formula, symmetry, system, theory, remark, result, measured
hexagonal Ti₂P, P6̄2m, -, r2SCAN, -, C_abs/V of a small sphere in water (400–700 nm) 17 μm²/μm³; C_abs/V of a small sphere in water (700–1350 nm) 3.1 μm²/μm³, -
scheelite-type CaWO₄, -, +2% biaxial strain in the (100) plane, LDA, -, theoretical band-gap energy 3.86 eV, -
trigonal Ca₃Y₂Mg₄, P3̄m1, -, r2SCAN, -, 3d-projected local density of states at the Fermi level per eV per calcium atom 0.73; 4d-projected local density of states at the Fermi level per eV per yttrium atom 1.66, -
La6GeTe5, C2/m, "(010) surface, 6.7 Å film", r2SCAN, -, specific surface energy 0.69 J/m2, -
Y6NiZn5, Cmmm, -, r2SCAN, -, worst-axis resistivity scaling figure of merit ρ0 × λ 19.9 ×10⁻¹⁶ Ω m², -
trigonal Ca₂MgS₃, P3̄m1, -, SCAN, -, volume per atom 21.2 Å³/atom, -
monoclinic K₂Be₂Si₃O₉, P2₁/c, -, r2SCAN, -, CBM effective mass 0.53 m0, -
tetragonal NbPdAl, I4mm, on the lattice of NbPdGa, r2SCAN, -, resistivity ρ at 300 K 12.6 μΩ cm, -
SrAgSF, P4/nmm, "(001) surface, ending in half a plane of Ag over S", r2SCAN, -, occupied surface-state level above the bulk VBM 0.40 eV; mean of the two principal surface stresses (tension positive) -0.7 N/m, -
triclinic RuPd₃P₅, P1, -, r²SCAN+rVV10, -, formation enthalpy -0.30 eV atom⁻¹, -
tetragonal In₂SnSe, I4̄2d, "(001) surface, outermost layer half a layer of In, subsurface SnSe", r²SCAN+rVV10, -, outward shift δz of outer In atoms with respect to mid-slab -1.49 Å, -
trigonal Pt₂Ni₃Sn₄, P3m1, "Va_Ni⁰ center (next to 2 Pt and 6 Sn), 36-atom cell, from the pure elements", r2SCAN, -, formation energy 0.87 eV, -
L12 CrPt3, Pm-3m, -, PBEsol, -, electronic density of states near the Fermi level (within about 0.4 eV) 1.096 states/eV per atom; spin polarization near the Fermi level 59.49 %; highest spin moment of any atom 2.664 Bohr magnetons; magneto-crystalline anisotropy energy per atom (positive values indicate an easy axis) 0.000 meV per atom; magneto-crystalline anisotropy energy (MAE) per volume (positive values favour an easy axis) 0.000 MJ/m³; orbital moment of the most magnetic element 0.145 Bohr magnetons, "ordered moment = 2.88 μB (for Cr, polarized neutron diffraction)"
orthorhombic K₃Na₆As₂P, Immm, "+3% biaxial strain in the (010) plane, other dimensions held", PET-OMat-S (machine-learned potential), without LO-TO splitting, maximum zone-center phonon frequency (no LO-TO splitting) 190 cm^-1, -
tetragonal AgGaSnSe₄, I4̄, -, r²SCAN+rVV10, -, volume per atom 26.7 Å³/atom, -
Pt5Cu3, Cmmm, -, r2SCAN, -, imaginary part of the interband dielectric function at 0.5 eV 172; imaginary part of the interband dielectric function at 0.75 eV 74; imaginary part of the interband dielectric function at 1 eV 44; imaginary part of the interband dielectric function at 1.25 eV 34; imaginary part of the interband dielectric function at 1.5 eV 28; imaginary part of the interband dielectric function at 2 eV 19, -
BaCr2H6, Cmmm, -, r2SCAN, -, volume per atom 11.8 Å³/atom, -
tetragonal Ag₂GaSnSe₄, I4̄, "Va_Ag⁰ center (site 2 of 2), 40-atom cell", r2SCAN, -, electronic density of states near the Fermi level (within about 0.4 eV) 0.197 states/eV per atom, -
tetragonal KCeTe₄, P4/nbm, -, r²SCAN+rVV10, -, VBM-referenced center of mass of the occupied Te 5s partial DOS -11.03 eV; per-atom electron population of the occupied Te(5p) states 4.4; VBM-referenced center of mass of the occupied Te 5p partial DOS -2.57 eV, -
Rb3CrH6, Fm-3m, -, HSE06, -, ν_VRH 0.260; polycrystalline P-wave velocity 3.576 km/s; polycrystalline shear wave velocity 2.038 km/s; Debye characteristic temperature from elastic data 260.2 K, -
skutterudite RhSb₃, -, -, HSE06, -, formation enthalpy -0.55 eV atom⁻¹, "formation enthalpy = -135.2 kJ/mol (powder, high-temperature direct synthesis calorimetry)"
rhombohedral SrCaY₄S₈, R3m, -, r²SCAN+rVV10, -, formation enthalpy -2.33 eV atom⁻¹, -
monoclinic La₃AlCrS₇, P2₁, -, r²SCAN and PBEsol+U, -, ε∞ 7.43; ε_ion 12.1; refractive index 2.73; birefringence magnitude 0.022; reflectance R (hν < Eg) 0.214; αe 44.9 Å³ per formula unit, -
hexagonal La₂Ga₃Si, P6̄m2, -, r2SCAN, -, per-atom electron population of the occupied Ga(4p) states 2.2; occupied Ga 4p band center relative to the Fermi level -2.60 eV; per-atom electron population of the occupied Si(3p) states 2.8; occupied Si 3p band center relative to the Fermi level -3.07 eV, -